Computed values

RbCr3O8 (P-3) by r2SCAN+U fit to orders => Curie–Weiss temperature Θ_CW from exchange parameters fitted to magnetic orderings 28 K
Co2O(PO4) (P4122) by a study of an altermagnet's splitting in HSE06 (with r2SCAN+U's k-mesh correction) (remark: from a coarse k-mesh) => mean altermagnetic spin-splitting energy calculated with the HSE06 hybrid functional 0.090 eV
Pb2SnTiS6 (Amm2) by rSCAN (remark: doubtful) => hole effective mass m_h* harmonically averaged over directions 1.369 mₑ
TlCuBe2Te4 (Pc) by DFT-r2SCAN => atomic volume 26.6 Å3/atom
Cu2Mn3O8 (R3m) by r2SCAN+U => atomic volume 10.6 Å3/atom; vs experiment: Cu2Mn3O8 (C2/m): volume 10.04 Å³/atom (diffraction)
Ag3Sb (Pmm2) by PBEsol with the coupling to phonons => Sommerfeld coefficient 4.29 mJ/(mol K²)
GeSb2S4 (R3m), -1% uniaxial strain along [0001] by r2SCAN+rVV10 => mean ε_trans 0.164 %
stannous sulfate (SnSO4) (Pnma) by DFT-HSE06 => heat of formation -1.39 eV per atom
Zr2ReIn (P4/mmm) by DFT-r2SCAN => theoretical density 10.04 g/cm3, formation energy with respect to competing phases 3 meV per atom, electronic density of states at the Fermi level N(E_F) 0.26 per eV per atom
AlTi (P63/mmc) by DFT-PBEsol => atomic volume 16.3 Å3/atom
CuPdPtS3 (Imm2), compare: mixture by PBEsol against the same mixture => ΔE vs. competing-phase mixture (PBEsol) 28 meV per atom
Sc3In3GaN7 (Cm), neutral missing In atom (site 1 of 3), 42-atom cell, from the pure elements by DFT-PBEsol => defect formation enthalpy ΔH_f 4.19 eV
M'-lutetium tantalate by DFT-r2SCAN => atomic volume 11.9 Å3/atom; vs experiment: volume 11.92 Å³/atom (diffraction)
Na2CaTl (P4mm) by r2SCAN+rVV10 => heat of formation -0.21 eV per atom
Y4AsSe3 (I4/mmm) by DFT-r2SCAN => ρ_ph(300 K) along the best-conducting direction (r2SCAN) 22.91 μΩ cm, phonon-limited mass resistivity at 300 K 151.3 μΩ cm g/cm³
CsCl-type ErMg by DFT-r2SCAN => theoretical density 5.99 g/cm3, electronic density of states at the Fermi level N(E_F) 1.18 per eV per atom